## Zn2(O2)F4 [C2/m, monoclinic]
hybrid DFT (HSE06) results
calculated energy band gap: 5.0 eV

## strontium selenite [Pnma, orthorhombic]
r2SCAN+rVV10 results
calculated energy band gap: 4.4 eV

## Cs2Tl3Br5 [C2/m, monoclinic]
hybrid DFT (HSE06) results
calculated energy band gap: 3.5 eV

## TaIrCuAl [F-43m]
DFT (r2SCAN) results
calculated energy band gap: 0.3 eV

## Ti7Ni4SiB12 [Pmmm]
DFT (r2SCAN) results
calculated energy band gap: 0.0 eV

## mercury thiochromite [Fd-3m, cubic], structure from r2SCAN relaxation
CAM-B3LYP results
calculated energy band gap: 3.6 eV
measured: optical gap = 1.4 eV (optical absorption edge)

## EuAlF6 [Fm-3m, cubic]
hybrid DFT (HSE06) results
calculated energy band gap: 5.2 eV

## BaPdO3 [P63/mmc, hexagonal]
DD-r2SCANH results
calculated energy band gap: 3.5 eV

## vanadium(IV) telluride [P-1, triclinic]
r2SCAN+rVV10 results
calculated energy band gap: 0.0 eV

## SrGaSb [Pnma], (010) surface, 9.7 Å film
hybrid DFT (HSE06) results
calculated energy band gap: 0.2 eV

## TiV2MoO6 [R3, rhombohedral], (11-20) in-plane biaxial strain of +2.4%, no out-of-plane cell relaxation
hybrid DFT (HSE06) results
remark: doubtful
calculated energy band gap: 0.8 eV

## RbCr(SeO4)2 [P-3]
hybrid DFT (HSE06) results
calculated energy band gap: 4.9 eV

## disodium trititanate [P21/m, monoclinic]
vdW-DF2 results
calculated energy band gap: 2.9 eV
measured: optical gap = 3.7 eV (pristine, undoped, UV-vis diffuse reflectance)

## Cd2Zn2S3Se [Amm2, orthorhombic]
vdW-DF3-opt2 results
calculated energy band gap: 0.9 eV

## ThB12 [Fm-3m]
r2SCAN+rVV10 results
calculated energy band gap: 0.0 eV

## TiNbO4(OH) [Pnma, orthorhombic]
r2SCAN+rVV10 results
calculated energy band gap: 3.5 eV